DFT results

In2Al3Sb5 (I-4m2) by PET-OMAD-S (machine-learned potential) → lowest optical-branch frequency at the BZ center (negative for an imaginary mode) 38.29 cm⁻¹, α_V/3 (300 K) -0.489 10⁻⁶/K, Grüneisen γ(300 K) -0.054, heat capacity C_p at 300 K 233.8 J/(mol K), entropy at 298.15 K 385.5 J/(mol K)
Ba3STe2 (P-3m1, #164) by r2SCAN → lowest optical-branch frequency at the BZ center (negative for an imaginary mode) 54.68 cm⁻¹, α_V/3 (300 K) 14.15 10⁻⁶/K, linear thermal expansion coefficient perpendicular to the c axis at 300 K 14.49 10⁻⁶/K, α_c at 300 K 13.46 10⁻⁶/K, Grüneisen γ(300 K) 1.441, heat capacity C_p at 300 K 149.46 J/(mol K)
Ni2Si3 (P63/mmc, #194) by PBEsol → lowest optical-branch frequency at the BZ center (negative for an imaginary mode) 101.8 cm⁻¹, α_V/3 (300 K) 9.072 10⁻⁶/K, Grüneisen γ(300 K) 1.660, heat capacity C_p at 300 K 110.20 J/(mol K), entropy at 298.15 K 115.80 J/(mol K)
WMoPt2 (Pmmm) by PBEsol → lowest optical-branch frequency at the BZ center (negative for an imaginary mode) 100.4 cm⁻¹, α_V/3 (300 K) 7.609 10⁻⁶/K, Grüneisen γ(300 K) 2.661, heat capacity C_p at 300 K 99.72 J/(mol K), entropy at 298.15 K 146.12 J/(mol K)
MgO (P42/mnm) by PET-OMAD-S (machine-learned potential) → lowest optical-branch frequency at the BZ center (negative for an imaginary mode) 98.50 cm⁻¹, α_V/3 (300 K) 4.628 10⁻⁶/K, Grüneisen γ(300 K) 0.589, heat capacity C_p at 300 K 36.94 J/(mol K), entropy at 298.15 K 30.94 J/(mol K); vs measured: MgO (Fm-3m): linear thermal expansion coefficient = 13.5 10⁻⁶/K (approximate); MgO (periclase, Fm-3m): Grüneisen parameter = 1.54 (298 K), heat capacity = 37.15 J/(mol K) (298 K), standard entropy = 26.94 J/(mol K) (298 K)
Al2RuRh (Fm-3m, #225) by PBEsol → lowest optical-branch frequency at the BZ center (negative for an imaginary mode) 215.2 cm⁻¹, α_V/3 (300 K) 7.747 10⁻⁶/K, Grüneisen γ(300 K) 1.801, heat capacity C_p at 300 K 90.04 J/(mol K), entropy at 298.15 K 96.52 J/(mol K)
fluorite-type CuAl2 by r2SCAN → lowest optical-branch frequency at the BZ center (negative for an imaginary mode) 268.7 cm⁻¹, α_V/3 (300 K) 11.31 10⁻⁶/K, Grüneisen γ(300 K) 1.513, heat capacity C_p at 300 K 68.64 J/(mol K), entropy at 298.15 K 75.00 J/(mol K); vs measured: CuAl2 (I4/mcm): linear thermal expansion coefficient = 16.1 10⁻⁶/K, heat capacity = 73.56 J/(mol K) (290 to 373 K, mean over 17-100 C)
ordered AlP0.25As0.75 (Pm, #6) by PBEsol → lowest optical-branch frequency at the BZ center (negative for an imaginary mode) 68.78 cm⁻¹, relative permittivity ε_r (electronic contribution, averaged over directions) 9.272, α_V/3 (300 K) 3.683 10⁻⁶/K, Grüneisen γ(300 K) 0.515, heat capacity C_p at 300 K 43.60 J/(mol K), entropy at 298.15 K 51.88 J/(mol K)
CuAu2 (I4/mmm, #139) by PBEsol → lowest optical-branch frequency at the BZ center (negative for an imaginary mode) 76.38 cm⁻¹, α_V/3 (300 K) 14.23 10⁻⁶/K, Grüneisen γ(300 K) 2.723, heat capacity C_p at 300 K 75.84 J/(mol K), entropy at 298.15 K 128.70 J/(mol K)
Ba2ZrNbO6 (Fm-3m) by PET-OMAD-S (machine-learned potential) → lowest optical-branch frequency at the BZ center (negative for an imaginary mode) 102.0 cm⁻¹, α_V/3 (300 K) 9.065 10⁻⁶/K, Grüneisen γ(300 K) 1.847, heat capacity C_p at 300 K 211.1 J/(mol K), entropy at 298.15 K 238.1 J/(mol K)
AuBS2 (P21, #4) by PET-OMAD-S (machine-learned potential) → lowest optical-branch frequency at the BZ center (negative for an imaginary mode) 52.26 cm⁻¹, α_V/3 (300 K) 7.138 10⁻⁶/K, Grüneisen γ(300 K) 0.680, heat capacity C_p at 300 K 80.80 J/(mol K), entropy at 298.15 K 107.76 J/(mol K)
FeB-type LaSi by PBEsol → lowest optical-branch frequency at the BZ center (negative for an imaginary mode) 79.33 cm⁻¹, α_V/3 (300 K) 8.552 10⁻⁶/K, Grüneisen γ(300 K) 1.178, heat capacity C_p at 300 K 48.30 J/(mol K), entropy at 298.15 K 68.66 J/(mol K); vs measured: linear thermal expansion coefficient = 8.3 10⁻⁶/K (293 to 793 K)
wolframite-type MgWO4 (P2/c) by PBEsol → lowest optical-branch frequency at the BZ center (negative for an imaginary mode) 99.12 cm⁻¹, α_V/3 (300 K) 7.086 10⁻⁶/K, Grüneisen γ(300 K) 1.111, heat capacity C_p at 300 K 109.68 J/(mol K), entropy at 298.15 K 102.30 J/(mol K); vs measured: linear thermal expansion coefficient = 8.26 10⁻⁶/K (along b, 303 to 873 K, high-temperature powder XRD), heat capacity = 26.14 cal/(mol K) (298 K), standard entropy = 101.2 J/(mol K) (monoclinic, 298 K)
Cd2MgSe3 (P-3m1, #164) by PBEsol → lowest optical-branch frequency at the BZ center (negative for an imaginary mode) 46.94 cm⁻¹, α_V/3 (300 K) 20.75 10⁻⁶/K, linear thermal expansion coefficient perpendicular to the c axis at 300 K 20.37 10⁻⁶/K, α_c at 300 K 21.50 10⁻⁶/K, Grüneisen γ(300 K) 2.328, heat capacity C_p at 300 K 151.32 J/(mol K)
Al2B4N5P (R3) by PBEsol → lowest optical-branch frequency at the BZ center (negative for an imaginary mode) 236.2 cm⁻¹, relative permittivity ε_r (electronic contribution, averaged over directions) 5.803, α_V/3 (300 K) 3.148 10⁻⁶/K, Grüneisen γ(300 K) 0.768, heat capacity C_p at 300 K 159.6 J/(mol K), entropy at 298.15 K 97.67 J/(mol K)
Cr3V (Fm-3m, #225) by r2SCAN → lowest optical-branch frequency at the BZ center (negative for an imaginary mode) 296.7 cm⁻¹, α_V/3 (300 K) 6.183 10⁻⁶/K, Grüneisen γ(300 K) 1.553, heat capacity C_p at 300 K 89.20 J/(mol K), entropy at 298.15 K 86.72 J/(mol K)
ordered Ga0.4Al0.6Sb (C2, #5) by r2SCAN → lowest optical-branch frequency at the BZ center (negative for an imaginary mode) 73.94 cm⁻¹, α_V/3 (300 K) 5.259 10⁻⁶/K, Grüneisen γ(300 K) 0.663, heat capacity C_p at 300 K 46.38 J/(mol K), entropy at 298.15 K 68.72 J/(mol K)
Ag2SrSe2 (P-3m1, #164) by PET-OMAD-S (machine-learned potential) → lowest optical-branch frequency at the BZ center (negative for an imaginary mode) 49.76 cm⁻¹, α_V/3 (300 K) 22.74 10⁻⁶/K, linear thermal expansion coefficient perpendicular to the c axis at 300 K 20.61 10⁻⁶/K, α_c at 300 K 26.99 10⁻⁶/K, Grüneisen γ(300 K) 2.121, heat capacity C_p at 300 K 127.15 J/(mol K)
Al2SiTe (I-42d, #122) by PET-OMAD-S (machine-learned potential) → lowest optical-branch frequency at the BZ center (negative for an imaginary mode) 69.18 cm⁻¹, α_V/3 (300 K) 1.732 10⁻⁶/K, Grüneisen γ(300 K) 0.199, heat capacity C_p at 300 K 88.24 J/(mol K), entropy at 298.15 K 119.68 J/(mol K)
Sc2S2Se (Immm, #71) by r2SCAN → lowest optical-branch frequency at the BZ center (negative for an imaginary mode) 78.29 cm⁻¹, α_V/3 (300 K) 9.202 10⁻⁶/K, Grüneisen γ(300 K) 0.970, heat capacity C_p at 300 K 114.65 J/(mol K), entropy at 298.15 K 146.10 J/(mol K)
NiAs-type NiTe (P63/mmc, #194) by PET-OMAD-S (machine-learned potential) → lowest optical-branch frequency at the BZ center (negative for an imaginary mode) 108.0 cm⁻¹, α_V/3 (300 K) 15.45 10⁻⁶/K, linear thermal expansion coefficient perpendicular to the c axis at 300 K 11.22 10⁻⁶/K, α_c at 300 K 23.93 10⁻⁶/K, Grüneisen γ(300 K) 2.226, heat capacity C_p at 300 K 49.76 J/(mol K); vs measured: linear thermal expansion coefficient = 15 10⁻⁶/K (300 K), heat capacity = 52.2 J/(mol K) (288 to 373 K)
ordered RuGa0.5Al0.5 (Fm-3m, #225) by PBEsol → lowest optical-branch frequency at the BZ center (negative for an imaginary mode) 174.1 cm⁻¹, α_V/3 (300 K) 8.769 10⁻⁶/K, Grüneisen γ(300 K) 2.035, heat capacity C_p at 300 K 47.46 J/(mol K), entropy at 298.15 K 57.70 J/(mol K)
NbIrSn (F-43m) by PBEsol → lowest optical-branch frequency at the BZ center (negative for an imaginary mode) 190.6 cm⁻¹, α_V/3 (300 K) 5.788 10⁻⁶/K, Grüneisen γ(300 K) 1.653, heat capacity C_p at 300 K 71.19 J/(mol K), entropy at 298.15 K 98.13 J/(mol K)
GaAl4As5 (I-4m2) by r2SCAN → lowest optical-branch frequency at the BZ center (negative for an imaginary mode) 67.11 cm⁻¹, α_V/3 (300 K) 4.219 10⁻⁶/K, Grüneisen γ(300 K) 0.594, heat capacity C_p at 300 K 222.2 J/(mol K), entropy at 298.15 K 283.0 J/(mol K)